[r²SCAN+rVV10] Rb₂Zn₃Se₄ (Ibam, no. 72): theoretical least direct gap = 2.71 eV
[hybrid DFT (HSE06)] Cs₂CdSnTe₄ (I-42m, no. 121): theoretical least direct gap = 2.10 eV, theoretical band gap with spin-orbit coupling = 1.32 eV, theoretical least direct gap with spin-orbit coupling = 2.03 eV
[hybrid DFT (HSE06)] HgPdP₂O₇ (C2/c, no. 15): theoretical least direct gap = 3.50 eV, theoretical band gap with spin-orbit coupling = 3.38 eV, theoretical least direct gap with spin-orbit coupling = 3.43 eV
[hybrid DFT (HSE06)] CdCrO4 (C2/m): theoretical least direct gap = 3.85 eV, theoretical band gap with spin-orbit coupling = 3.77 eV
[r²SCANh] triclinic WO3 (P-1): theoretical least direct gap = 2.86 eV, theoretical band gap with spin-orbit coupling = 2.80 eV, density = 7.21 g/cm³; vs observed: band gap = 2.75 eV (triclinic delta), density = 7.16 g/cm³ (triclinic)
[hybrid DFT (HSE06)] Na₄(BrO₃)(ClO₃)₃ (R3, no. 146): theoretical least direct gap = 6.80 eV, theoretical band gap with spin-orbit coupling = 6.71 eV
[hybrid DFT (HSE06)] LiEu2(CN2)Br3 (Fd-3m): theoretical least direct gap = 3.13 eV
[hybrid DFT (HSE06)] Sr2PdF6 (Cmce): theoretical least direct gap = 3.98 eV, theoretical band gap with spin-orbit coupling = 3.90 eV
[r²SCAN+rVV10] Na2HfGeTe4 (P2/m): theoretical least direct gap = 0.54 eV, theoretical band gap with spin-orbit coupling = 0.38 eV
[DFT (r2SCAN)] K₂SrNp₂O₇ (I4/mmm, no. 139): theoretical least direct gap = 0.80 eV, theoretical band gap with spin-orbit coupling = 0.00 eV
[r²SCAN+rVV10] Na₃Sr₃GaAs₄ (P6₃mc, no. 186): theoretical least direct gap = 0.75 eV
[hybrid DFT (HSE06)] Sr12BiTa7O32 (P1): theoretical least direct gap = 3.91 eV, theoretical band gap with spin-orbit coupling = 3.91 eV, density = 6.23 g/cm³, energy above competing phases = 48 meV/atom
[hybrid DFT (HSE06)] Na2Sc2USe6 (C2/m): theoretical least direct gap = 2.38 eV
[hybrid DFT (HSE06)] CuGaSeS (Cc, no. 9): theoretical least direct gap = 1.74 eV, theoretical band gap with spin-orbit coupling = 1.74 eV; vs observed: CuGaSeS (I-42d): optical gap = 1.92 eV (absorption), optical gap = 1.92 eV (temperature not clearly stated, probably 77 K, absorption)
[hybrid DFT (HSE06)] C₂₆H₂₂MnN₁₂ (P-1, no. 2): theoretical least direct gap = 3.29 eV
[hybrid DFT (HSE06)] huntite-type dysprosium aluminoborate (remark: 4f levels left out): theoretical least direct gap = 7.54 eV
[hybrid DFT (HSE06)] SrU₂S₆ (P-31m, no. 162): theoretical least direct gap = 2.44 eV
[hybrid DFT (HSE06)] chalcopyrite BeSnAs₂: theoretical least direct gap = 1.54 eV, theoretical band gap with spin-orbit coupling = 1.21 eV
[hybrid DFT (HSE06)] Cs₅IrO₆ (C2/m, no. 12): theoretical least direct gap = 1.03 eV
[hybrid DFT (HSE06)] SrTcBr6 (C2/m): theoretical least direct gap = 2.56 eV
[r²SCAN+U] Ba₂ScWO₆ (R-3m, no. 166): theoretical least direct gap = 1.27 eV, theoretical band gap with spin-orbit coupling = 0.66 eV
[r²SCAN+rVV10] Bi₂VTe₅ (Pm, no. 6): theoretical least direct gap = 0.55 eV
[hybrid DFT (HSE06)] MnSnRuO₆ (P4₂nm, no. 102): theoretical least direct gap = 1.54 eV
[hybrid DFT (HSE06)] LiPb₂YTe₄ (P2/m, no. 10): theoretical least direct gap = 1.39 eV, theoretical band gap with spin-orbit coupling = 0.70 eV, theoretical least direct gap with spin-orbit coupling = 0.70 eV